r2SCAN meta-GGA run on N2 O3 Zr3 (space group Cmcm), absolute temperature 300 K finished: lattice thermal conductivity = 15 W/(m K), isotopically pure lattice thermal conductivity = 15 W/(m K), lattice thermal conductivity in 100 nm grains = 7.9 W/(m K), lattice thermal diffusivity = 6.9 mm²/s, isochoric heat capacity = 2.17 MJ/(m³ K), heat capacity weighted anharmonic linewidth percent of frequency = 1.7
r2SCAN meta-GGA run on Ag4 Pd7 Pt1 (space group P1̄) finished: states at the Fermi level = 0.95 per eV per atom
HSE06 hybrid DFT run on Ga5As3Se3 (space group Pmm2), F on Se's site, site 1b at 0 0.5 0.76 finished: transition level above valence band (+1/-1) = 1.27 eV, transition level below conduction band (+1/-1) = 0.20 eV
r2SCAN meta-GGA run on In1 O6 Pt1 Te1 (space group P4₂nm) finished: absorption of a small sphere in water (400 to 700 nm) = 11 μm²/μm³, absorption of a small sphere in water (700 to 1350 nm) = 16 μm²/μm³
r2SCAN meta-GGA run on Au1 C2 In1 Ti4 (space group P6̄m2) finished: log moment slope with log volume = 2.71, hydrostatic bulk modulus = 151 GPa
HSE06+SOC run on In2 Se1 Te2 (space group I4₁md), n-type conduction finished: Seebeck coefficient at 600 K (doping 1e+18 per cm³) = -571 μV/K, Seebeck coefficient at 600 K (doping 1e+19 per cm³) = -380 μV/K, Seebeck coefficient at 600 K (doping 1e+20 per cm³) = -214 μV/K, Seebeck coefficient at 600 K (doping 1e+21 per cm³) = -78 μV/K
Boltzmann equation in r²SCAN, with Cu's mass set to 107.9 run on Cu2GaAlTe4 (space group I-4), temperature: 300, mass of: Cu, mass: 107.9 finished: share of the heat-carrying phonons' scattering that is by four-phonon collisions at 300 K by the Boltzmann equation in r2SCAN, with one element's mass changed = 12.1 %, free path beyond which half of the heat is carried at 300 K by the Boltzmann equation in r2SCAN, with one element's mass changed = 250.7 nm, lattice thermal conductivity along a at 300 K by the Boltzmann equation in r2SCAN, with one element's mass changed = 6.25 W/(m K), lattice thermal conductivity along b at 300 K by the Boltzmann equation in r2SCAN, with one element's mass changed = 6.25 W/(m K), lattice thermal conductivity along c at 300 K by the Boltzmann equation in r2SCAN, with one element's mass changed = 6.44 W/(m K)
GFN1-xTB (tight binding) run on ordered MoS₁.₇₅Te₀.₂₅ (space group P3m1) (remark: doubtful: it relaxed to a cell whose proportions differ from the given one's by over 8%) finished: shear modulus (Hill average) = 28.20 GPa, Young's modulus (Hill average) = 72.63 GPa, elastic constant C11 = 153.9 GPa, elastic constant C12 = 31.96 GPa, elastic constant C13 = 14.95 GPa
HSE06 hybrid DFT run on amorphous SiO2, interstitial H, mean over sites (remark: this method failed its lab check; a learned potential made the glass; HSE06 spreads holes too much in silica) finished: transition level above valence band (+1/0) = 5.11 eV, transition level below conduction band (+1/0) = 2.38 eV, transition level above valence band (0/-1) = 4.12 eV, transition level below conduction band (0/-1) = 3.37 eV, transition level above valence band (+1/-1) = 4.62 eV, transition level below conduction band (+1/-1) = 2.88 eV
r2SCAN meta-GGA run on As1 Mn1 Rh1 (space group P6̄2m), (0001) face, top layer Rh₃As₂, then Mn₃As finished: work function = 5.01 eV
r²SCAN+rVV10 run on BaAg2SiTe3Se (space group Cm) finished: field gradient Vzz (Si) = 0.82 ×10²¹ V/m², field gradient's asymmetry (Si) = 0.92, field gradient Vzz (Se) = 24.5 ×10²¹ V/m², field gradient's asymmetry (Se) = 0.63
r²SCAN+rVV10 with HSE06 band edges run on film of cubic CsAu (110) on rhombohedral GeSb₂Te₄ (0001) finished: valence offset (film less substrate) = 0.124 eV, conduction offset (film less substrate) = 0.967 eV
revTPSS run on alpha-Fe2O3 (space group R-3c) finished: elastic constant C33 = 276 GPa, elastic constant C44 = 73.5 GPa, elastic constant C66 = 80.0 GPa [observed: C33 = 299.2 GPa (single crystal, 298 K, ultrasonic), C44 = 85.69 GPa (hematite, single crystal, 298 K), C66 = 93.5 GPa (hematite, single crystal)]
GW (G0W0@r²SCAN) run on Hf1 S8 Ti1 Zr2 (space group C222) finished: theoretical band gap = 1.04 eV
r2SCAN meta-GGA run on ErNiIn (space group P-62m) finished: electron phonon coupling lambda = 0.55, three lowest branches share of lambda = 28 %, superconducting temperature without 4f moments = 1.2 K, superconducting temperature anisotropic without 4f moments = 1.3 K, superconducting temperature by McMillan's formula without 4f moments = 1.4 K, superconducting temperature by Allen and Dynes formula without 4f moments = 1.4 K
HSE06 hybrid DFT run on Cs3 F5 Zn1 (space group I4/mcm) finished: theoretical band gap = 6.49 eV
r2SCAN meta-GGA run on BaCu (space group P63/mmc) finished: plasma energy (a) = 2.7 eV, plasma energy (c) = 2.7 eV
r2SCAN meta-GGA run on Be2 Co3 V1 (space group Cmcm) finished: bulk modulus = 230 GPa
r²SCAN+rVV10 run on F2 Li1 Mn3 S4 (space group P3̄m1) (remark: without LO-TO splitting) finished: top optical phonon = 383 cm⁻¹
DD-RSH-CAM run on RbZnBe3F9 (space group P-6c2), Tb on Zn's site (remark: 4f levels left out) finished: transition level above valence band (+1/-1) = 11.93 eV, transition level below conduction band (+1/-1) = 2.15 eV
r²SCAN with HSE06 band edges run on Ag1 Ir1 O8 S2 (space group C2/m), Hᵢ center, optimal growth conditions for forming the defect (remark: further charges may be stable) finished: formation energy with Fermi level at valence band top (charge +1) = 0.41 eV, formation energy with Fermi level at valence band top (charge 0) = 2.42 eV, formation energy with Fermi level at valence band top (charge -1) = 4.29 eV
DFT (PBEsol) run on Cd3Zn2S4Te (space group Imm2) finished: energy of formation = -0.61 eV per atom
r2SCAN meta-GGA run on Cl5 In3 Na2 (space group C2/m) finished: static permittivity = 38.2
r2SCAN meta-GGA run on NaCd2InO4 (space group I-42m) finished: mean electron mass = 0.22 electron masses